Computed values

beta-cristobalite silicon(IV) oxide [I-42d] by rev-vdW-DF2 -> hole effective mass mh* harmonically averaged over directions 5.404 m_0
ordered Ge0.2Si0.8C [I-4m2] by DFT (PBEsol) (remark: doubtful) -> hole effective mass mh* harmonically averaged over directions 0.465 m_0
ordered Sc0.5In0.5N [R-3m] by DFT (r2SCAN) -> hole effective mass mh* harmonically averaged over directions 0.423 m_0
InAl2PAs2 [I-4m2], +0.75% biaxial strain parallel to (001) by DFT (LDA) -> hole effective mass mh* harmonically averaged over directions 0.202 m_0, strain-induced change in total energy 0.859 meV atom⁻¹, mean in-plane stress σ∥ (positive = tensile) 0.780 GPa
β-Sn3N4 [P63/m] by DFT (PBE) (remark: doubtful: the gap is so narrow that the bands may be inverted) -> hole effective mass mh* harmonically averaged over directions 2.599 m_0
ordered Ge0.5Si0.5C [P-6m2], -1% uniaxial strain parallel to [1-100] by DFT (LDA) (remark: doubtful) -> hole effective mass mh* harmonically averaged over directions 0.480 m_0
KCuTe [P4/nmm] by DFT (PBEsol) (remark: doubtful) -> hole effective mass mh* harmonically averaged over directions 0.315 m_0
Li8SnO6 [R-3] by DFT (LDA) (remark: doubtful) -> hole effective mass mh* harmonically averaged over directions 1.892 m_0
InAlN2 [R3m], -1.5% biaxial strain in the (0001) plane by DFT (PBE) -> hole effective mass mh* harmonically averaged over directions 0.352 m_0
Sr2OBr2 [Cmmm] by DFT (r2SCAN) (remark: doubtful) -> hole effective mass mh* harmonically averaged over directions 1.528 m_0
ordered In0.2Al0.8P0.4As0.6 [R3m], +2% uniaxial strain parallel to [0001] by LAK -> hole effective mass mh* harmonically averaged over directions 0.329 m_0
ZnO [F-43m], +1.2% uniaxial strain along [110] by DFT (PBE) -> hole effective mass mh* harmonically averaged over directions 0.339 m_0, strain-induced change in total energy 0.565 meV atom⁻¹, uniaxial stress (+ tensile, − compressive) 1.322 GPa; vs measured: unstrained ZnO (wurtzite, P63mc): hole mass 0.59 m_e (single value)
ordered Ge1.5Si1.5N4 [Cc], (100) biaxial strain, ε∥ = +2%, ε⊥ = 0 by r2SCAN+D3(BJ)-ATM (remark: doubtful) -> hole effective mass mh* harmonically averaged over directions 1.565 m_0
BeZnS2 [P3m1] by PBEsol+D3(BJ) -> hole effective mass mh* harmonically averaged over directions 0.543 m_0
CaMoO4 [I41/amd] by DFT (r2SCAN) (remark: doubtful) -> hole effective mass mh* harmonically averaged over directions 8.709 m_0
1T-stannic sulfide, +2% biaxial strain parallel to (0001) by DFT (LDA) -> hole effective mass mh* harmonically averaged over directions 0.346 m_0
ZrSn3C4 [P-43m] by DFT (PBE) -> hole effective mass mh* harmonically averaged over directions 0.745 m_0, ZrC–SnC mixing energy (F-43m endmembers as reference) 71.4 meV atom⁻¹, GH 61.08 GPa, polycrystalline Young's modulus (Hill) 156.6 GPa, largest normal-mode wavenumber at the simulation cell's Brillouin-zone center 681.5 cm⁻¹
Ga2AlP2Sb [I-4m2] by DFT (LDA) -> hole effective mass mh* harmonically averaged over directions 0.170 m_0, GH 42.57 GPa, polycrystalline Young's modulus (Hill) 108.0 GPa, elastic stiffness constant C11 146.0 GPa, elastic stiffness constant C12 32.06 GPa
CaMg2Sb2 [P-3m1], P = 1 GPa by DFT (LDA) -> hole effective mass mh* harmonically averaged over directions 0.206 m_0
LuScInN3 [I4mm] by DFT (r2SCAN) -> hole effective mass mh* harmonically averaged over directions 0.368 m_0
ZrSSe [P3m1] by DFT (LDA) -> hole effective mass mh* harmonically averaged over directions 0.338 m_0
InGaBN3 [Imm2] by DFT (r2SCAN) -> hole effective mass mh* harmonically averaged over directions 0.395 m_0
In2GaN3 [I4/mmm] by DFT (PBEsol) (remark: doubtful: the gap is so narrow that the bands may be inverted) -> hole effective mass mh* harmonically averaged over directions 0.872 m_0
ZrSiC2 [R3m] by DFT (r2SCAN) -> hole effective mass mh* harmonically averaged over directions 0.819 m_0
sphalerite zinc monoselenide, +1.5% biaxial strain parallel to (001) by DFT (PBEsol) -> hole effective mass mh* harmonically averaged over directions 0.208 m_0, GH 28.58 GPa, polycrystalline Young's modulus (Hill) 74.39 GPa, strain-induced change in total energy 1.960 meV atom⁻¹, Poisson's ratio (Hill) 0.302; vs measured: unstrained ZnSe (F-43m): hole mass 0.6 m_e (density-of-states), shear modulus 29.1 GPa, Young's modulus 70.3 GPa (polycrystal, CVD); unstrained ZnSe (sphalerite, F-43m): Poisson's ratio 0.28 (CVD material)
ordered Ga0.5Al0.5P [P-4m2] by DFT (r2SCAN) -> hole effective mass mh* harmonically averaged over directions 0.297 m_0
ordered Hf0.25Zr0.75O2 [Amm2], +0.5% biaxial strain parallel to (010) by DFT (PBE) (remark: doubtful) -> hole effective mass mh* harmonically averaged over directions 1.221 m_0
Ce2HfO6 [P-3m1] by DFT (PBE) -> hole effective mass mh* harmonically averaged over directions 1.769 m_0
CaZn3S4 [Amm2] by mBJ (remark: doubtful) -> hole effective mass mh* harmonically averaged over directions 0.814 m_0
LiAlTe2 [I-42d] by DFT (LDA) -> hole effective mass mh* harmonically averaged over directions 0.401 m_0
c-boron nitride, +2% biaxial strain parallel to (110) by DFT (PBE) -> hole effective mass mh* harmonically averaged over directions 0.539 m_0
6H-SiC [P63mc], +3% uniaxial strain along [0001], other dimensions held by DFT (PBE) -> hole effective mass mh* harmonically averaged over directions 0.717 m_0; vs measured: unstrained SiC (6H, P63mc): hole mass 1 m_e